DFT results

intermetallic InMnSn (P4/nmm, no. 129) | PET-OMat-S (machine-learned potential) | volume per atom: 21.3 A^3/atom
cobalt triphosphide (CoP$_3$) (Im$\bar{3}$, no. 204) | r²SCAN+rVV10 | volume per atom: 14.1 A^3/atom [experiment: volume = 14.33 Å³/atom (diffraction)]
intermetallic Mg$_2$Cu$_5$Zn$_5$ (Pmmm, no. 47) | r²SCAN | volume per atom: 14.5 A^3/atom
intermetallic Ir$_4$Zn (I4/m, no. 87) | r²SCAN | volume per atom: 14.1 A^3/atom
Ga2PAs (R-3m) | SCAN+rVV10 | volume per atom: 21.5 A^3/atom
U$_3$Sb$_2$Te (P$\bar{3}$m1, no. 164) | r²SCAN+rVV10 | volume per atom: 31.0 A^3/atom
NiPtPoO$_6$ (P4$_2$nm, no. 102) | r²SCAN+U | volume per atom: 11.6 A^3/atom
intermetallic CrMnNi$_2$ (I$\bar{4}$m2, no. 119) | r²SCAN | volume per atom: 11.9 A^3/atom
magnesium tin mercury selenide (MgSn$_2$HgSe$_4$) (Imma, no. 74), Imma ordering, 62% unlike pairs | GGA-PBEsol | volume per atom: 24.1 A^3/atom
InGaPSb (Pmm2, no. 25) | r²SCAN | volume per atom: 27.1 A^3/atom
hafnium tantalum carbide (Hf$_2$Ta$_2$C$_3$) (C2/m, no. 12) | r²SCAN | volume per atom: 13.3 A^3/atom
HgZn$_4$STe$_4$ (R3m, no. 160) | SOGGA | volume per atom: 27.0 A^3/atom